DFT results

Q: What does r2SCAN+rVV10 give for monoclinic Th(NO3)2(OH)2·2H2O in C2/c?
A: The energy above hull is 0.0 meV/atom, the cohesive energy is 4.39 eV/atom, the density is 3.97 g/cm³ and the formation energy with spin-orbit coupling is -1.319 eV/atom.

Task: estimate the r2SCAN+rVV10 result for rhombohedral Y3In3HfTe8 in R-3m.
Answer: field gradient Vzz (Hf) -5.80 ×10²¹ V/m², field gradient's asymmetry (Hf) 0.00, quadrupole coupling size (Hf) 472 MHz and highest NQR line (Hf) 101 MHz

Q: What does r2SCAN+rVV10 give for ZrPtBi in I4/mmm?
A: The layer work function is 4.36 eV, the layer thickness between outermost nuclei is 8.53 Å, the layer strain when freed is -2.3 %, the layer spacing in the crystal is 11.62 Å and the shortest contact between layers is 3.53 Å.

Q: What does r2SCAN+U give for orthorhombic CrAmO3 in Pnma?
A: The formation energy is -2.90 eV per atom.

Q: What does r2SCANh give for rhombohedral Cu4InB6Se6 in R-3?
A: The magnetic moment is 0.00 μB per atom.

Q: What does r2SCAN give for orthorhombic ordered Zr0.5Ti0.5Ge2 in F222?
A: The density of states within about 0.4 eV of the Fermi level is 0.345 states/eV per atom.

Q: What does r2SCAN+rVV10 give for trigonal ordered MoTe0.5Se1.5 in P3m1?
A: The field gradient Vzz (Te) is -20.5 ×10²¹ V/m² and the field gradient's asymmetry (Te) is 0.00.

Task: estimate the r2SCAN+rVV10 with HSE06 band edges result for a Te monovacancy in trigonal Nb3TeI7 in P3m1 (at the chemical potentials of the host's decomposition phases).
Answer: formation energy with Fermi level at valence band top (charge +1) 2.11 eV, formation energy with Fermi level at valence band top (charge 0) 2.47 eV and formation energy with Fermi level at valence band top (charge -1) 3.54 eV

Q: What does r2SCAN give for NaZnAs in P4/nmm (at 300 K)?
A: The cubic forces at classical thermal displacements percent of harmonic is 24, the four phonon percent of heat carrying phonons scattering is 11 and the tunnelling percent of conductivity is 6.

Task: estimate the r2SCAN+rVV10 result for Ia-3 Y2O3(110) on Pnma YAlO3(100), fit 2.
Answer: work of separation 1.81 J/m², shortest distance across 2.20 Å and interface dipole -1.31 eV

Q: What does r2SCAN give for cubic Sc6Co16Si7 in Fm-3m?
A: The plasma frequency is 1.44 eV, the rms Fermi velocity is 1.18 ×10⁵ m/s and the resistivity times mean free path is 31.9 ×10⁻¹⁶ Ω m².

Task: estimate the r2SCAN+D3(BJ)-ATM result for tetragonal TaTiSb in P4/nmm (fixed HfTiSb cell).
Answer: density of states within about 0.2 eV of the Fermi level 0.650 states/eV per atom

Q: What does MACE-MPA-0+D3(BJ) (machine-learned potential) give for orthorhombic Mg2CdZnTe2Se2 in Pmm2?
A: The volume is 29.0 Å³ per atom.

Task: estimate the r2SCAN+U shifted to the HSE06 gap result for monoclinic Rb2FeCl2F2 in C2/m.
Answer: refractive index at long wavelengths 1.61, electronic permittivity 2.60, refractive index at 589 nm 1.63, birefringence at long wavelengths 0.046, birefringence at 589 nm 0.052 and Abbe number 46

Q: What does r2SCAN give for tetragonal CrFe4Co in P4/mmm?
A: The volume is 11.7 Å³ per atom.

Q: What does r2SCAN give for orthorhombic AgAl11O17 in Ama2?
A: The elastic constant (C44) is 105 GPa, the elastic constant (C55) is 30.9 GPa and the elastic constant (C66) is 30.2 GPa.

Q: What does r2SCAN+U give for the (1 0 0) surface of orthorhombic SrV3O7 in Pnma (outermost layer Sr, subsurface 2 O, O and 2 V, from the bulk band edges)?
A: The surface ionization energy is 3.13 eV.

Q: What does r2SCAN give for cubic Fe12NiGe3 in Pm-3m?
A: The mean Bader basin volume (Fe) is 11.3 Å³, the mean Bader basin volume (Ni) is 11.9 Å³ and the mean Bader basin volume (Ge) is 14.6 Å³.

Q: What does r2SCAN+rVV10 give for In4As3Se in I-42m?
A: The colour CIELAB (L*) is 60, the colour CIELAB (a*) is -5, the colour CIELAB (b*) is -10 and the colour CIELAB (C*) is 11.

As measured, EuMg2Sb2 (P-3m1) has a saturation moment per atom of 1.4 μB (trigonal CaAl2Si2-type, single crystal, in a saturating field, 1.8 K, isothermal magnetization up to 5.5 T).
Q: What does r2SCAN0 give for EuMg2Sb2 in P-3m1 (remark: in its own antiferromagnetic order)?
A: The magnetic moment is 0.00 μB per atom.

Q: What does r2SCAN give for orthorhombic Gd2GeO5 in Pnma (evaluated at temperature T = 300 K)?
A: The lattice thermal conductivity is 6.4 W/(m K), the isotopically pure lattice thermal conductivity is 6.5 W/(m K), the lattice thermal conductivity in 100 nm grains is 3.5 W/(m K), the lattice thermal diffusivity is 2.7 mm²/s, the isochoric heat capacity is 2.39 MJ/(m³ K) and the heat capacity weighted anharmonic linewidth percent of frequency is 2.5.

Q: What does r2SCAN+U give for α-VO(TeO3)?
A: The rms displacement along one axis at 0 K (V) is 0.039 Å, the rms displacement along one axis at 0 K (Te) is 0.033 Å and the rms displacement along one axis at 0 K (O) is 0.058 Å.

Q: What does r2SCAN give for cubic Mo3Zn2N in P4132?
A: The zero point swelling is 0.46 % of volume, the volume at 300 K is 13.06 Å³/atom, the density at 300 K is 9.16 g/cm³, the static bulk modulus is 241 GPa, the bulk modulus at 0 K is 237 GPa and the bulk modulus at 300 K is 232 GPa.

Q: What does r2SCAN give for tetragonal MgTi2Au in P4/nmm?
A: The theoretical band gap is 0.00 eV.